PBEsol run on TiRhCuAl (No. 99) finished: density = 7.343 g/cc, nearest-neighbor distance averaged over all atoms = 2.574 Å, unit-cell edge length a = 2.911 Å, c-axis lattice parameter = 6.441 Å, mean Cu-site bond distance (CN = 8) = 2.617 Å
r2SCAN+rVV10 run on Y2Al2I (P63/mmc) finished: volume = 25.7 Å³ per atom
r2SCAN+rVV10 run on BaAgSeF (No. 129) finished: density = 6.48 g/cc, energy above the convex hull of competing phases = -64 meV atom⁻¹, energy of cohesion = 4.55 eV/atom
WC run on LiZnN (F-43m) finished: volume = 9.6 Å³ per atom; vs experiment: volume 9.67 Å³/atom (diffraction)
PET-OMat-S (machine-learned potential) run on TiO2 (anatase) finished: volume = 11.7 Å³ per atom; vs experiment: volume 11.17 Å³/atom (diffraction)
r2SCANh run on CoCrN2 (No. 122) finished: density = 5.44 g/cc
PBE run on AgGaSeS (No. 9) finished: density = 5.03 g/cc, energy above the convex hull of competing phases = 4 meV atom⁻¹, energy of cohesion = 3.19 eV/atom
r²SCAN run on LuTaRu6B (No. 216) finished: density = 12.66 g/cc, energy above the convex hull of competing phases = 113 meV atom⁻¹, energy of cohesion = 6.52 eV/atom, density of states at the Fermi level = 1.04 per eV per atom
r²SCAN run on LiIn (No. 227) finished: volume = 19.9 Å³ per atom; vs experiment: volume 19.53 Å³/atom (diffraction)
r2SCAN+rVV10, at 0 K, by one route run on TaSbO4 (Pna21) finished: spontaneous polarization = 33.0 μC/cm²
r²SCAN run on SrEr2Mg5 (No. 123) finished: density = 4.06 g/cc, density of states at the Fermi level = 0.72 per eV per atom
r2SCAN with spin-orbit coupling run on RuBi4I2 (I4/m) finished: r2SCAN+SOC band gap = 0.58 eV
PBE+D3 run on CuAu-ordered GaP0.5As0.5 (No. 115), -3% (001) biaxial strain (remark: doubtful) finished: calculated band-gap energy = 0.96 eV; vs experiment: unstrained GaP0.5As0.5 (alloy, F-43m): band gap 2.0 eV (300 K)
r2SCAN+rVV10 run on SrBeSiO4 (I-4) finished: density = 3.61 g/cc, energy above the convex hull of competing phases = 10 meV atom⁻¹, energy of cohesion = 6.37 eV/atom
PBE run on PaNTe (No. 129) finished: energy above the convex hull of competing phases = -246 meV atom⁻¹
r²SCAN run on CeRhZn (No. 62) finished: volume = 19.4 Å³ per atom
r²SCAN run on LiHfSiAs (No. 129) finished: r2SCAN square-wire resistivity ρ (w = 8 nm, T = 300 K) = 37.1 μΩ·cm
PBEsol run on SnSi3 (P-4m2), -2.4% uniaxial strain along [100], other dimensions held finished: E_strained − E_unstrained = 6.481 meV atom⁻¹, σ (uniaxial, tension positive) = -3.715 GPa
r²SCAN run on Rb2Ba2W3O12 (C2) finished: calculated band-gap energy = 4.94 eV
r²SCAN run on SrTi2SnO6 (No. 160) finished: density = 5.37 g/cc, energy above the convex hull of competing phases = 67 meV atom⁻¹, energy of cohesion = 6.09 eV/atom
the Bethe-Salpeter equation (on r2SCAN's bands) run on CaWO4 (I41/a) finished: BSE binding energy of the lowest singlet exciton = 1.542 eV, energy of the first bright exciton relative to the lowest singlet exciton = 324 meV, total oscillator strength f_tot of the first bright exciton = 0.32 per nm³, E(S1) − E(T1) = 249.5 meV
r²SCAN run on Ca3PN (No. 167) finished: magnetization M = 0.00 Bohr magnetons per atom
LDA run on CaF2-type NiSi2, at a pressure of 5 GPa finished: density of states within about 0.2 eV of the Fermi energy = 0.290 states/eV per atom, ⟨vF⟩ = 6.574 10⁵ m/s
r2SCAN+rVV10 run on Eu2IBrF2 (No. 11) finished: density = 6.51 g/cc, energy above the convex hull of competing phases = 14 meV atom⁻¹, energy of cohesion = 4.77 eV/atom